Crystal  Space group  Case  Functional  Volume [Å³ per atom]  experimental value
BeCdGe2P4  I-42m, #121  -  r2SCAN meta-GGA  20  -
SiAs  R3m  -  r2SCAN+D4  23  -
ScIrS3  P-1, #2  -  r2SCAN+rVV10  18  -
CuRuCo4Ni4  P2/m  -  DFT (PBEsol)  11  -
Bi3AsTe3  P21/m, #11  -  r2SCAN+D4  33  -
BaPb2S3  Immm, #71  -  PET-OMat-S (machine-learned potential)  29  -
ordered Sr0.5Ca0.5Mg2O3  C2/m, #12  under biaxial strain of +1.5% in the (001) plane  r2SCAN meta-GGA  12  -
α-TiPt  -  under biaxial strain of -1% in the (100) plane  DFT (PBEsol)  15  unstrained TiPt (Pm-3m): volume = 16.26 Å³/atom (diffraction)